Crystal; Symmetry; Case; experimental value; Theory; Result
Cu2Zn(PO4)(OH)3·2H2O; P2_1/c, No. 14; -; -; r²SCAN shifted to the HSE06 gap; "long-wavelength refractive index 1.63; high-frequency dielectric constant ε∞ 2.65; n at 589 nm 1.65; long-wavelength birefringence 0.056; 589 nm birefringence 0.062; Abbe value 49"
Sn3Se4 (tin selenide); R-3m, No. 166; at a temperature of 300 K; -; r²SCAN+rVV10; "median free path ℓ of the phonons that carry heat 13 nm; median group velocity of heat-carrying phonons 1.5 km/s; median relaxation time of heat-carrying phonons 8.0 ps"
orthorhombic NaClO4; Cmcm, No. 63; -; refractive index = 1.4617 (orthorhombic, single listed value), refractive index = 1.46 (at 589 nm); r²SCAN shifted to the HSE06 gap; "refractive index at 589 nm for light polarized along a 1.56; b-axis refractive index at 589 nm 1.57; refractive index at 589 nm for light polarized along c 1.55"
Ta2RuGe2 (tantalum ruthenium germanide); P4/mbm, No. 127; -; -; r²SCAN+SOC; volume 15.9 Å³ per atom
CaAg4Au8 intermetallic; I4/mmm, No. 139; -; -; DFT-r2SCAN; "ħω_p (intraband, unscreened) 5.51 eV; minimum principal-axis bare plasma energy ħω_p,min 5.46 eV; plasmonic quality factor −ε1/ε2 at 633 nm 1.8; absorptance averaged over the solar spectrum in the opaque limit 25 %; light transmittance τv of a 10 nm layer 45 %; spectral width of the hyperbolic regime 0.00 eV"
Si2CGe; Pmn2_1, No. 31; -1.2% axial strain in the [010] direction; -; DFT-PBEsol; volume 14.6 Å³ per atom
6H-perovskite Ba3MgSb2O9; -; Va_Sb defect, optimal growth conditions for forming the defect; -; r²SCAN with HSE06 band edges; "E_f(q = +2, EF = E_VBM) 1.75 eV; E_f(q = +1, EF = E_VBM) 2.96 eV; E_f(q = 0, EF = E_VBM) 4.20 eV; E_f(q = -1, EF = E_VBM) 6.07 eV; E_f(q = -2, EF = E_VBM) 8.64 eV"
6H-CdI2; P3m1, No. 156; -; CdI2 (R-3m): volume = 35.47 Å³/atom (diffraction); PET-OMAD-S+D3(BJ) (machine-learned potential); volume 32.3 Å³ per atom